Simulation summary

According to r²SCAN, Mg4PoSe3 (space group C2/m) has a cell volume per atom of 22.6 Å³ per atom.

According to r2SCAN+rVV10, Ag3SnSe4 (space group I-42m) has a cell volume per atom of 26.7 Å³ per atom.

According to HSE, InAl2SbAs2 (space group Immm) has a cell volume per atom of 21.7 Å³ per atom.

According to r2SCAN+rVV10, RuTaO5 (space group P2/c) has a cell volume per atom of 11.1 Å³ per atom.

At the r²SCAN level, CaCuAgGe2 (space group I-4m2) shows a cell volume per atom of 18.9 Å³ per atom.

According to PET-OMAD-S (machine-learned potential), low-temperature monoclinic BaBiO3 (space group P2_1/c) (+1% equibiaxial strain in (001)) has a cell volume per atom of 16.6 Å³ per atom. As measured, unstrained BaBiO3 (P21/c) has a volume of 16.36 Å³/atom (diffraction).

At the r²SCAN level, ScTi2In (space group Cmcm) shows a cell volume per atom of 20.2 Å³ per atom.

At the r²SCAN level, a random substitutional alloy of CaSnxZr1−xO3 (x = 0.25) (space group Pnma) shows a cell volume per atom of 12.8 Å³ per atom.

At the HSE level, BaSiP2 (space group I-42d) shows a cell volume per atom of 24.6 Å³ per atom.

At the r²SCAN level, Nd2NCl (space group P6_3/mmc) shows a cell volume per atom of 20.6 Å³ per atom.

At the r2SCAN+rVV10 level, SmYbSe3 (space group Cmcm) shows a cell volume per atom of 25.7 Å³ per atom. Experimentally, it has a volume of 25.57 Å³/atom (diffraction).

At the r2SCAN+rVV10 level, Ag2InSnS4 (space group Pmn2_1) shows a cell volume per atom of 24.6 Å³ per atom.

At the HSE level, Ta3Mo3Ge2Si (space group P-62m) shows a cell volume per atom of 15.5 Å³ per atom.

According to r2SCAN+rVV10, Be3Sb2P4 (space group P-1) has a cell volume per atom of 19.4 Å³ per atom.

According to SCAN, AlBN2 (space group P-4m2) (pressure: 2 GPa) has a cell volume per atom of 7.9 Å³ per atom.

According to r²SCAN, La2Si2O7 (space group P2_1/c) has a cell volume per atom of 14.5 Å³ per atom. Experiment gives La2Si2O7 (P-1) a volume of 13.17 Å³/atom (diffraction).